Calculated properties

DFT (r2SCAN) predicts that Lu6FeBi2 (space group P-62m, no. 189) has a largest atom-resolved magnetic moment of 2.43 μ_B, a magnetization of 0.05 T, an absolute value of the spin polarization at EF of 58 % and an E(lowest non-FM order) − E(FM) of 25 meV per magnetic atom.
DFT (PBEsol) gives t-ZrO2 (external pressure of 2.5 GPa) an atomic volume of 11 Å3/atom. Measurements on ZrO2 (P42/nmc) at ambient pressure find a volume of 11.13 Å³/atom (diffraction).
r2SCAN+D4 gives RhBi3 (space group Pnma, no. 62) a density of 11.19 g/cm³, an E_compound − E_competing phases of 49 meV per atom and a total density of states (TDOS) at EF of 0.53 per eV per atom. When RhBi3 (Pnma) is measured, the density is 11.34 g/cm³ (powder, 293 K, annealed at 250 C, immersion in CCl4).
DFT (r2SCAN) gives K2Dy4Cu4S9 (space group C2/m) (remark: without LO-TO splitting) a highest optical phonon frequency at Γ of 335 cm-1.